At the PBEsol level, tetragonal zinc silicate (Zn2SiO4) in I4/mmm (remark: doubtful) shows a reciprocal of the direction-averaged inverse hole effective mass of 1.843 mₑ. According to r2SCAN+rVV10, tetragonal Cs2TaTlPo4 in I-42m has a total magnetic moment per atom of 0.0 μB/atom. At the r2SCAN+rVV10, from the Fermi surface level, monoclinic ordered Ta0.5Nb0.5Se3 in P2_1/m shows a mean plasma energy ħω_p of 1.21 eV. At the r2SCAN level, cubic LuAlF6 in Pn-3 shows a total magnetic moment per atom of 0.0 μB/atom. According to r2SCAN, GdIrAgH6 in F-43m has a density of 8.82 g/cm^3, a cohesive energy of 3.44 eV atom⁻¹ and a density of states at the Fermi energy of 0.30 per eV per atom. At the r2SCAN level, tetragonal LiIrSi in P4/nmm shows a density of 7.74 g/cm^3, a cohesive energy of 5.11 eV atom⁻¹ and a density of states at the Fermi energy of 0.197 per eV per atom. According to r2SCAN, trigonal LaBiI2F in P3m1 has a formation energy from the elements of -2.2 eV atom⁻¹. According to Stillinger-Weber (force field), wurtzite zinc sulfide (+0.5% uniaxial strain along [0001]) has a lowest optical-branch frequency at the BZ center (negative for an imaginary mode) of 83.63 1/cm. At the r2SCAN level, tetragonal LaRuP in P4/nmm shows a total magnetic moment per atom of 0.0 μB/atom. At the r2SCAN+U level, rhombohedral Cs12Cr5O16F7 in R3 shows an average volume per atom of 24 Å3/atom. According to the Bethe-Salpeter equation (on r2SCAN's bands), tetragonal NbBO4 in I4_1/amd has a S1 exciton binding energy (BSE) of 0.525 eV, a first bright exciton energy above S1 of 0.000 meV, a first bright exciton's total oscillator strength of 0.40 per nm³, a lowest bright exciton oscillator strength for optimally polarised light of 1.2 per nm³ and a singlet–triplet exchange splitting of the lowest exciton of 96.7 meV. According to r2SCAN+rVV10, monoclinic K2SnSe3 in P2_1/c has a density of 3.57 g/cm^3, a decomposition energy ΔEd (compound minus competing phases) of 11 meV atom⁻¹ and a cohesive energy of 3.28 eV atom⁻¹. When K2SnSe3 (triclinic, P-1) is measured, the density is 3.53 g/cm³ (single crystal, calculated from X-ray cell). At the HSE06 level, orthorhombic ZnInPS in Pmn2_1 shows a calculated minimum direct band gap of 1.56 eV, a density of 4.42 g/cm^3 and a decomposition energy ΔEd (compound minus competing phases) of 40 meV atom⁻¹. According to r2SCAN, triclinic Li4TeO5 in P-1 has an average volume per atom of 9 Å3/atom. When it is measured, the volume is 9.12 Å³/atom (diffraction). According to r2SCAN, cubic Fe5Al8 in I-43m has a density of 4.87 g/cm^3 and a density of states at the Fermi energy of 0.19 per eV per atom. According to SCAN, antifluorite Li2S in Fm-3m has an average volume per atom of 15 Å3/atom. In the lab, it shows a volume of 15.62 Å³/atom (diffraction).